r2SCAN+U gives VNbCa₂O₆ in P2₁/c a B_0 of 177 GPa. r2SCAN predicts that ordered BeSiAs₀.₅P₁.₅ in C2 has a B_0 of 96 GPa. r2SCAN predicts that Ga₂ZnRh₄Ni in P4/mmm has a B_0 of 215 GPa. r2SCAN predicts that Ga₄Cu₂YCa in Amm2 has a B_0 of 81 GPa. SevenNet-l3i5 (machine-learned potential) gives V5Co in Cmmm a B_0 of 201 GPa. r2SCAN+U gives Ba2CeMnO5 in P21/c a B_0 of 81 GPa. r2SCAN predicts that InIrBa in C2/m has a B_0 of 43 GPa. r2SCAN+rVV10 gives C₂₄H₂₆Cd₂N₄O₁₀ in P1̄ a B_0 of 21 GPa. r2SCAN gives InZr₃B in Pm3̄m a B_0 of 119 GPa. r2SCAN gives Mg2Ag4Sn in Immm a B_0 of 68 GPa. rVV10 predicts that HfSn2Se4Te2 in C2/m has a B_0 of 24 GPa. MACE-MPA-0 (machine-learned potential) gives RhMoNbTa in F4̄3m a B_0 of 269 GPa. r2SCAN+rVV10 predicts that ScOBr (scandium oxybromide) in R3̄m has a B_0 of 47 GPa. r2SCAN gives CsCo2Se2 in I4/mmm a B_0 of 40 GPa. PET-OMAD-S+D3(BJ) (machine-learned potential) gives MgHgZnS3 in P3m1 a B_0 of 67 GPa. r2SCAN predicts that La2CoRu in P21/m has a B_0 of 45 GPa. r2SCAN gives Al₂AgTi in P4/mmm a B_0 of 119 GPa. r2SCAN+U gives Cr₂CuO₅ in C2/c a B_0 of 177 GPa. r2SCAN+rVV10 gives YLa₄Se₅ in I4/m a B_0 of 78 GPa. r2SCAN+U gives ZnCr₃S₆O₂₄ in R3 a B_0 of 59 GPa. r2SCAN gives Al₅AgPtCa in Imm2 a B_0 of 90 GPa. r2SCAN predicts that Al₄Ga₃PdCa₂ in P4̄m2 has a B_0 of 72 GPa. optB88-vdW gives zircon-type erbium orthovanadate a B_0 of 143 GPa. Experimentally, it has a bulk modulus of 136 GPa (from Brillouin-scattering elastic constants). r2SCAN predicts that Al₃Y₂Si₄ in Cmce has a B_0 of 89 GPa.